Computed values

AuHg2Na8 [C2/m] by r²SCAN -> interband ε2 (3 eV) 1.4, interband ε2 (5 eV) 1.6
In2Sn5Ir4Te6 [P1] by r²SCAN -> net magnetic moment 0.0 μB/atom
BS3Tl3 [P21/m] by r²SCAN -> calculated least direct gap 1.76 eV, calculated band gap with spin-orbit coupling 1.38 eV
orthorhombic GdO3Sc, -3% uniaxial strain along [001], other dimensions held by PBEsol (remark: without LO-TO splitting) -> highest zone-center phonon frequency 681 cm-1; vs observed: unstrained GdO3Sc (Pnma): highest zone-centre phonon 669 cm⁻¹ (single crystal, polarized Raman scattering at room temperature)
BaCaN [R3m] by r²SCAN+rVV10 -> plasma frequency 2.51 eV, rms Fermi velocity 4.56 ×10⁵ m/s, resistivity times mean free path 35.9 ×10⁻¹⁶ Ω m², lowest plasma frequency 1.04 eV, highest plasma frequency 2.99 eV, resistivity times mean free path along best axis 25.5 ×10⁻¹⁶ Ω m²
CrNb3S6 [P6322] by r²SCAN -> field gradient Vzz (Cr) -2.19 ×10²¹ V/m², field gradient's asymmetry (Cr) 0.00, quadrupole coupling size (Cr) 7.94 MHz, highest NQR line (Cr) 3.97 MHz, field gradient Vzz (S) 3.64 ×10²¹ V/m², field gradient's asymmetry (S) 0.22
tetragonal AgInSe2, -4.5% uniaxial strain along [110] by PBEsol -> lowest optical phonon at the zone centre (negative if imaginary) 24.12 cm⁻¹
Si2Zr [Cmcm], dilute Sb dopant by r²SCAN (remark: it replaces Si; with a chemical potential of -0.01 eV for the replaced atom) -> heat of solution from its element 0.78 eV
Ca2O6SbY [R3] by r²SCAN (remark: signs depend on the cell's orientation) -> electrons' part of the Pockels coefficient (r33) 0.51 pm/V, electrons' part of the Pockels coefficient (r22) -0.36 pm/V, electrons' part of the Pockels coefficient (r41) 0.00 pm/V, electrons' part of the Pockels coefficient (r11) 0.00 pm/V, electrons' part of the Pockels coefficient (r51) -0.07 pm/V, electrons' part of the Pockels coefficient (r13) -0.07 pm/V
Rb3Sb2Sc [Ibam] by r²SCAN+rVV10 -> quadrupole coupling size (Sb) 76.8 MHz, highest NQR line (Sb) 22.6 MHz
CaMgAu [Pnma] by r²SCAN -> states at Fermi level with spin-orbit coupling 0.48 per eV per atom
KTeF5 [P4/nmm] by derived from HSE06, and from the study of self-trapping (r²SCAN+rVV10, with the carrier's self-interaction removed), with any spin-orbit correction -> calculated band gap, with any spin-orbit shift, less the depth of the self-trapped hole's level 2.56 eV
ErO6RuSr2 [P21/c] by r²SCAN -> mean on site force constant (Sr) 98 N/m, mean on site force constant (Er) 273 N/m, mean on site force constant (Ru) 566 N/m, mean on site force constant (O) 178 N/m
trigonal Te(10-10) with a cubic CsAu(100) overlayer by r²SCAN+rVV10 -> work of separation 0.756 J/m², shortest distance across 2.57 Å, interface dipole -0.385 eV
AsGeSe2Th4 [P2/m] by r²SCAN+rVV10 -> states at the Fermi level per eV per atom of its element (Se 4p) 0.062
ordered Sr0.25Ca0.75O [Pm-3m] by diffusion Monte Carlo on cohesion (with LDA's fixed nodes) -> cohesive energy by diffusion Monte Carlo 5.39 eV per atom